{"compound": "ordered Zr0.5Ti0.5Si", "space_group": "Pmn21", "method": "PBEsol+DMFT", "γ [mJ/(mol K²)]": 1.408}
{"compound": "MnAg2S3", "space_group": "Cc", "method": "r²SCAN", "50 K vibrational entropy [J/(mol K)]": 51.6, "100 K vibrational entropy [J/(mol K)]": 103.8, "200 K vibrational entropy [J/(mol K)]": 182.4, "298 K vibrational entropy [J/(mol K)]": 236.4, "600 K vibrational entropy [J/(mol K)]": 337.2, "1000 K vibrational entropy [J/(mol K)]": 412.8}
{"compound": "Zr5HfSc6", "space_group": "C2/m", "method": "r²SCAN", "energy above the convex hull [meV per atom]": 99, "cohesive energy (E_coh) [eV atom⁻¹]": 4.83, "Fermi-level density of states [per eV per atom]": 1.53, "γ_bare [mJ/(mol K²)]": 43.2, "density [g/cm^3]": 5.29, "spin-orbit-corrected formation energy per atom [eV atom⁻¹]": 0.085}
{"compound": "Fe3GaAl", "space_group": "R-3m", "method": "PBEsol+DMFT", "γ [mJ/(mol K²)]": 58.05}
{"compound": "Ba4GeI3", "space_group": "P2/c", "method": "r2SCAN+rVV10", "energy above the convex hull [meV per atom]": 3, "cohesive energy (E_coh) [eV atom⁻¹]": 3.65, "Fermi-level density of states [per eV per atom]": 0.35, "γ_bare [mJ/(mol K²)]": 6.64, "density [g/cm^3]": 4.88, "spin-orbit-corrected formation energy per atom [eV atom⁻¹]": -1.474}
{"compound": "Ti2Au", "space_group": "I4/mmm", "method": "r²SCAN", "energy above the convex hull [meV per atom]": 50, "cohesive energy (E_coh) [eV atom⁻¹]": 4.63, "Fermi-level density of states [per eV per atom]": 0.36, "γ_bare [mJ/(mol K²)]": 2.55, "density [g/cm^3]": 9.54, "spin-orbit-corrected formation energy per atom [eV atom⁻¹]": -0.391}
{"compound": "1T-VSe2", "space_group": "P-3m1", "method": "PBEsol+DMFT", "γ [mJ/(mol K²)]": 12.300}
{"compound": "PtYSi2", "space_group": "Cmcm", "method": "r²SCAN", "energy above the convex hull [meV per atom]": 0.0, "cohesive energy (E_coh) [eV atom⁻¹]": 5.83, "Fermi-level density of states [per eV per atom]": 0.30, "γ_bare [mJ/(mol K²)]": 2.80, "density [g/cm^3]": 7.82, "spin-orbit-corrected formation energy per atom [eV atom⁻¹]": -1.048}
{"compound": "Ni2KSe2", "space_group": "I4/mmm", "system": "at the lattice parameters of KNi2S2", "method": "PBEsol+DMFT", "γ [mJ/(mol K²)]": 16.205, "experimental value": "Ni2KSe2 (I4/mmm): Sommerfeld coefficient = 44 mJ/(mol K²) (with a mass enhanced only at low temperatures, from 2 to 10 K, by heat capacity, on a powder)"}
{"compound": "Co5RhRu3", "space_group": "Fmm2", "method": "PBEsol+DMFT", "γ [mJ/(mol K²)]": 58.509}
{"compound": "YNiCu", "space_group": "P-6m2", "method": "r²SCAN", "energy above the convex hull [meV per atom]": 38, "cohesive energy (E_coh) [eV atom⁻¹]": 4.49, "Fermi-level density of states [per eV per atom]": 0.71, "γ_bare [mJ/(mol K²)]": 5.04, "density [g/cm^3]": 6.65}
{"compound": "Al5Mo", "space_group": "P6322", "method": "PBEsol+DMFT", "γ [mJ/(mol K²)]": 2.604}
{"compound": "Cu3Sn with 15/30 of the Cu sublattice occupied by Ni and 2/10 of the Sn sublattice by Al", "method": "r²SCAN", "relative volume change upon formation from the pure elements [%]": -11.80, "enthalpy of formation [eV/atom]": -0.1382, "E_hull (compound itself excluded from the hull) [eV/atom]": 0.0676}
{"compound": "ScCr2Si2", "space_group": "I4/mmm", "method": "PBEsol+DMFT", "remark": "not the ground state", "γ [mJ/(mol K²)]": 26.510}
{"compound": "Zn2MgSr3", "space_group": "P4/mmm", "method": "r²SCAN", "energy above the convex hull [meV per atom]": 39, "cohesive energy (E_coh) [eV atom⁻¹]": 1.80, "Fermi-level density of states [per eV per atom]": 0.71, "γ_bare [mJ/(mol K²)]": 10.08, "density [g/cm^3]": 3.65}
{"compound": "Ga2PdRh2", "space_group": "P4/mbm", "method": "r²SCAN", "energy above the convex hull [meV per atom]": 78, "cohesive energy (E_coh) [eV atom⁻¹]": 4.68, "Fermi-level density of states [per eV per atom]": 0.39, "γ_bare [mJ/(mol K²)]": 4.55, "density [g/cm^3]": 10.47}